DFT results

Zr₄InC₂S (P6̄m2) | r2SCAN meta-GGA (remark: metallic, and in good metals electrons carry most of the heat) | electronic thermal conductivity by Wiedemann Franz at 300 K: 36 W/(m K) | bulk over shear modulus: 1.40 | longitudinal sound speed: 6.55 km/s | transverse sound speed: 3.96 km/s | mean sound speed: 4.37 km/s | Debye temperature: 507 K | minimum lattice thermal conductivity: 1.2 W/(m K)
VAu4 (I4/m), at 300 K | r2SCAN meta-GGA (remark: metallic, and in good metals electrons carry most of the heat; the lattice part leaves out scattering by electrons, so may be too high) | electronic thermal conductivity by Wiedemann Franz at 300 K (PBEsol): 15 W/(m K) | lattice thermal conductivity: 2.2 W/(m K) | isotopically pure lattice thermal conductivity: 2.2 W/(m K) | lattice thermal conductivity in 100 nm grains: 1.7 W/(m K) | lattice thermal diffusivity: 0.93 mm²/s | isochoric heat capacity: 2.37 MJ/(m³ K) | heat capacity weighted anharmonic linewidth percent of frequency: 2.7
NiPd₂Zn₃ (P4/mmm) | r2SCAN meta-GGA (remark: metallic, and in good metals electrons carry most of the heat) | electronic thermal conductivity by Wiedemann Franz at 300 K: 120 W/(m K) | bulk over shear modulus: 2.98 | longitudinal sound speed: 4.91 km/s | transverse sound speed: 2.36 km/s | mean sound speed: 2.66 km/s | Debye temperature: 335 K | minimum lattice thermal conductivity: 0.96 W/(m K)
dititanium nitride (P3̄1m) | r2SCAN meta-GGA (remark: metallic, and in good metals electrons carry most of the heat) | electronic thermal conductivity by Wiedemann Franz at 300 K: 7.0 W/(m K) | bulk over shear modulus: 2.05 | longitudinal sound speed: 8.38 km/s | transverse sound speed: 4.56 km/s | mean sound speed: 5.08 km/s | Debye temperature: 658 K | minimum lattice thermal conductivity: 1.8 W/(m K)
α′-Ag₃In | r2SCAN meta-GGA (remark: metallic, and in good metals electrons carry most of the heat) | electronic thermal conductivity by Wiedemann Franz at 300 K: 130 W/(m K) | bulk over shear modulus: 4.88 | longitudinal sound speed: 3.43 km/s | transverse sound speed: 1.38 km/s | mean sound speed: 1.56 km/s | Debye temperature: 176 K | minimum lattice thermal conductivity: 0.49 W/(m K)
TiFePt₂ (I4/mmm) | r2SCAN meta-GGA (remark: metallic, and in good metals electrons carry most of the heat) | electronic thermal conductivity by Wiedemann Franz at 300 K (PBEsol): 56 W/(m K) | bulk over shear modulus: 2.04 | longitudinal sound speed: 5.05 km/s | transverse sound speed: 2.75 km/s | mean sound speed: 3.07 km/s | Debye temperature: 375 K | minimum lattice thermal conductivity: 0.99 W/(m K)
BaGa₂Al₂ (I4/mmm) | r2SCAN meta-GGA (remark: metallic, and in good metals electrons carry most of the heat) | electronic thermal conductivity by Wiedemann Franz at 300 K (PBEsol): 27 W/(m K) | bulk over shear modulus: 1.68 | longitudinal sound speed: 4.48 km/s | transverse sound speed: 2.58 km/s | mean sound speed: 2.86 km/s | Debye temperature: 299 K | minimum lattice thermal conductivity: 0.66 W/(m K)
CaLaPd₂As₂ (P3̄m1) | r2SCAN meta-GGA (remark: metallic, and in good metals electrons carry most of the heat) | electronic thermal conductivity by Wiedemann Franz at 300 K: 35 W/(m K) | bulk over shear modulus: 2.32 | longitudinal sound speed: 4.42 km/s | transverse sound speed: 2.31 km/s | mean sound speed: 2.59 km/s | Debye temperature: 276 K | minimum lattice thermal conductivity: 0.64 W/(m K)
Zr₃C₂O (C2/m) | r2SCAN meta-GGA (remark: metallic, and in good metals electrons carry most of the heat) | electronic thermal conductivity by Wiedemann Franz at 300 K: 42 W/(m K) | bulk over shear modulus: 1.45 | longitudinal sound speed: 7.89 km/s | transverse sound speed: 4.73 km/s | mean sound speed: 5.24 km/s | Debye temperature: 667 K | minimum lattice thermal conductivity: 1.8 W/(m K)
YRhSn (P6̄2m) | r2SCAN meta-GGA (remark: metallic, and in good metals electrons carry most of the heat) | electronic thermal conductivity by Wiedemann Franz at 300 K (PBEsol + spin-orbit coupling): 11 W/(m K) | bulk over shear modulus: 2.63 | longitudinal sound speed: 4.61 km/s | transverse sound speed: 2.32 km/s | mean sound speed: 2.60 km/s | Debye temperature: 280 K | minimum lattice thermal conductivity: 0.68 W/(m K)
Hf₂Te (C2/m), at 300 K | r2SCAN meta-GGA (remark: metallic, and in good metals electrons carry most of the heat; the lattice part leaves out scattering by electrons, so may be too high) | electronic thermal conductivity by Wiedemann Franz at 300 K: 6.3 W/(m K) | lattice thermal conductivity within one 100 nm grain (a): 1.7 W/(m K) | lattice thermal conductivity within one 100 nm grain (b): 2.9 W/(m K) | lattice thermal conductivity within one 100 nm grain (c): 2.0 W/(m K)
Cu₄AgSn (F4̄3m) | r2SCAN meta-GGA (remark: metallic, and in good metals electrons carry most of the heat) | electronic thermal conductivity by Wiedemann Franz at 300 K: 61 W/(m K) | bulk over shear modulus: 3.60 | longitudinal sound speed: 4.25 km/s | transverse sound speed: 1.91 km/s | mean sound speed: 2.16 km/s | Debye temperature: 266 K | minimum lattice thermal conductivity: 0.77 W/(m K)
PdAuSb₂ (P3̄m1) | r2SCAN meta-GGA (remark: metallic, and in good metals electrons carry most of the heat) | electronic thermal conductivity by Wiedemann Franz at 300 K: 41 W/(m K) | bulk over shear modulus: 4.94 | longitudinal sound speed: 3.51 km/s | transverse sound speed: 1.40 km/s | mean sound speed: 1.59 km/s | Debye temperature: 168 K | minimum lattice thermal conductivity: 0.44 W/(m K)
MgB (R3̄m) | r2SCAN meta-GGA (remark: metallic, and in good metals electrons carry most of the heat) | electronic thermal conductivity by Wiedemann Franz at 300 K: 130 W/(m K) | bulk over shear modulus: 1.47 | longitudinal sound speed: 8.85 km/s | transverse sound speed: 5.29 km/s | mean sound speed: 5.85 km/s | Debye temperature: 748 K | minimum lattice thermal conductivity: 2.0 W/(m K)
HfPtCuIn (F-43m) | r2SCAN meta-GGA (remark: metallic, and in good metals electrons carry most of the heat) | electronic thermal conductivity by Wiedemann Franz at 300 K: 16 W/(m K) | bulk over shear modulus: 4.09 | longitudinal sound speed: 4.00 km/s | transverse sound speed: 1.72 km/s | mean sound speed: 1.94 km/s | Debye temperature: 225 K | minimum lattice thermal conductivity: 0.63 W/(m K)
HfPd₂Pt (P4/mmm) | r2SCAN meta-GGA (remark: metallic, and in good metals electrons carry most of the heat) | electronic thermal conductivity by Wiedemann Franz at 300 K: 70 W/(m K) | bulk over shear modulus: 2.13 | longitudinal sound speed: 4.76 km/s | transverse sound speed: 2.56 km/s | mean sound speed: 2.86 km/s | Debye temperature: 339 K | minimum lattice thermal conductivity: 0.87 W/(m K)
antiperovskite La3InN (Pm-3m) | r2SCAN+rVV10 (remark: metallic, and in good metals electrons carry most of the heat) | electronic thermal conductivity by Wiedemann Franz at 300 K (r2SCAN): 18 W/(m K) | bulk over shear modulus: 1.53 | longitudinal sound speed: 4.45 km/s | transverse sound speed: 2.63 km/s | mean sound speed: 2.91 km/s | Debye temperature: 290 K | minimum lattice thermal conductivity: 0.60 W/(m K)
TiAuZnGa (Pmmm) | r2SCAN meta-GGA (remark: metallic, and in good metals electrons carry most of the heat) | electronic thermal conductivity by Wiedemann Franz at 300 K: 45 W/(m K) | bulk over shear modulus: 2.22 | longitudinal sound speed: 4.58 km/s | transverse sound speed: 2.43 km/s | mean sound speed: 2.72 km/s | Debye temperature: 324 K | minimum lattice thermal conductivity: 0.84 W/(m K)
PtSbS (P2₁3) | r2SCAN meta-GGA (remark: metallic, and in good metals electrons carry most of the heat) | electronic thermal conductivity by Wiedemann Franz at 300 K: 9.8 W/(m K) | bulk over shear modulus: 2.83 | longitudinal sound speed: 4.10 km/s | transverse sound speed: 2.01 km/s | mean sound speed: 2.26 km/s | Debye temperature: 247 K | minimum lattice thermal conductivity: 0.61 W/(m K) [lab value: Debye temperature 256 K (ullmannite-type cubic, ceramic, calorimetric, heat capacity)]
CaMg (Pm-3m) | r2SCAN meta-GGA (remark: metallic, and in good metals electrons carry most of the heat) | electronic thermal conductivity by Wiedemann Franz at 300 K: 92 W/(m K) | bulk over shear modulus: 1.70 | longitudinal sound speed: 5.28 km/s | transverse sound speed: 3.03 km/s | mean sound speed: 3.37 km/s | Debye temperature: 318 K | minimum lattice thermal conductivity: 0.64 W/(m K)
Ti₂TaPd (P4/mmm) | r2SCAN meta-GGA (remark: metallic, and in good metals electrons carry most of the heat) | electronic thermal conductivity by Wiedemann Franz at 300 K: 33 W/(m K) | bulk over shear modulus: 4.09 | longitudinal sound speed: 4.71 km/s | transverse sound speed: 2.02 km/s | mean sound speed: 2.29 km/s | Debye temperature: 268 K | minimum lattice thermal conductivity: 0.76 W/(m K)
CoPtSi4 (R-3m) | r2SCAN meta-GGA (remark: metallic, and in good metals electrons carry most of the heat) | electronic thermal conductivity by Wiedemann Franz at 300 K: 62 W/(m K) | bulk over shear modulus: 3.33 | longitudinal sound speed: 5.91 km/s | transverse sound speed: 2.74 km/s | mean sound speed: 3.08 km/s | Debye temperature: 380 K | minimum lattice thermal conductivity: 1.1 W/(m K)
BaSrPd₂P₂ (P3̄m1) | r2SCAN meta-GGA (remark: metallic, and in good metals electrons carry most of the heat) | electronic thermal conductivity by Wiedemann Franz at 300 K: 26 W/(m K) | bulk over shear modulus: 2.25 | longitudinal sound speed: 4.53 km/s | transverse sound speed: 2.39 km/s | mean sound speed: 2.67 km/s | Debye temperature: 279 K | minimum lattice thermal conductivity: 0.64 W/(m K)
ZrAl3-type Pd₃In (I4/mmm), at 300 K | r2SCAN meta-GGA (remark: metallic, and in good metals electrons carry most of the heat; the lattice part leaves out scattering by electrons, so may be too high) | electronic thermal conductivity by Wiedemann Franz at 300 K: 85 W/(m K) | lattice thermal conductivity (a): 5.3 W/(m K) | lattice thermal conductivity (b): 5.3 W/(m K) | lattice thermal conductivity (c): 6.0 W/(m K)
LaPd2Al (P63/mmc) | r2SCAN meta-GGA (remark: metallic, and in good metals electrons carry most of the heat) | electronic thermal conductivity by Wiedemann Franz at 300 K: 37 W/(m K) | bulk over shear modulus: 2.81 | longitudinal sound speed: 4.20 km/s | transverse sound speed: 2.07 km/s | mean sound speed: 2.32 km/s | Debye temperature: 251 K | minimum lattice thermal conductivity: 0.61 W/(m K)
YTa2Ga4 (I4/mmm) | r2SCAN meta-GGA (remark: metallic, and in good metals electrons carry most of the heat) | electronic thermal conductivity by Wiedemann Franz at 300 K: 24 W/(m K) | bulk over shear modulus: 1.70 | longitudinal sound speed: 4.97 km/s | transverse sound speed: 2.85 km/s | mean sound speed: 3.17 km/s | Debye temperature: 361 K | minimum lattice thermal conductivity: 0.87 W/(m K)
CoPdAs₄ (P2/m) | r2SCAN meta-GGA (remark: metallic, and in good metals electrons carry most of the heat) | electronic thermal conductivity by Wiedemann Franz at 300 K: 19 W/(m K) | bulk over shear modulus: 1.77 | longitudinal sound speed: 5.49 km/s | transverse sound speed: 3.12 km/s | mean sound speed: 3.47 km/s | Debye temperature: 401 K | minimum lattice thermal conductivity: 0.99 W/(m K)
Sc₂HfAg (P4/mmm) | r2SCAN meta-GGA (remark: metallic, and in good metals electrons carry most of the heat) | electronic thermal conductivity by Wiedemann Franz at 300 K: 18 W/(m K) | bulk over shear modulus: 2.12 | longitudinal sound speed: 4.25 km/s | transverse sound speed: 2.28 km/s | mean sound speed: 2.55 km/s | Debye temperature: 273 K | minimum lattice thermal conductivity: 0.63 W/(m K)
ordered TiGe₀.₂₅Si₀.₇₅ (P2₁/m), at 300 K | r2SCAN meta-GGA (remark: metallic, and in good metals electrons carry most of the heat; the lattice part leaves out scattering by electrons, so may be too high) | electronic thermal conductivity by Wiedemann Franz at 300 K: 29 W/(m K) | lattice thermal conductivity: 18 W/(m K) | isotopically pure lattice thermal conductivity: 19 W/(m K) | lattice thermal conductivity in 100 nm grains: 9.7 W/(m K) | lattice thermal diffusivity: 7.4 mm²/s | isochoric heat capacity: 2.37 MJ/(m³ K) | heat capacity weighted anharmonic linewidth percent of frequency: 0.45
ScTaB4 (Immm) | r2SCAN meta-GGA (remark: metallic, and in good metals electrons carry most of the heat) | electronic thermal conductivity by Wiedemann Franz at 300 K: 100 W/(m K) | bulk over shear modulus: 1.01 | longitudinal sound speed: 8.70 km/s | transverse sound speed: 5.69 km/s | mean sound speed: 6.23 km/s | Debye temperature: 880 K | minimum lattice thermal conductivity: 2.5 W/(m K)
SrAu2Al5 (Immm) | r2SCAN meta-GGA (remark: metallic, and in good metals electrons carry most of the heat) | electronic thermal conductivity by Wiedemann Franz at 300 K: 46 W/(m K) | bulk over shear modulus: 1.71 | longitudinal sound speed: 4.92 km/s | transverse sound speed: 2.82 km/s | mean sound speed: 3.14 km/s | Debye temperature: 347 K | minimum lattice thermal conductivity: 0.81 W/(m K)
Ti₂AuC (P6₃/mmc) | r2SCAN meta-GGA (remark: metallic, and in good metals electrons carry most of the heat) | electronic thermal conductivity by Wiedemann Franz at 300 K: 14 W/(m K) | bulk over shear modulus: 2.56 | longitudinal sound speed: 5.35 km/s | transverse sound speed: 2.71 km/s | mean sound speed: 3.04 km/s | Debye temperature: 377 K | minimum lattice thermal conductivity: 1.0 W/(m K)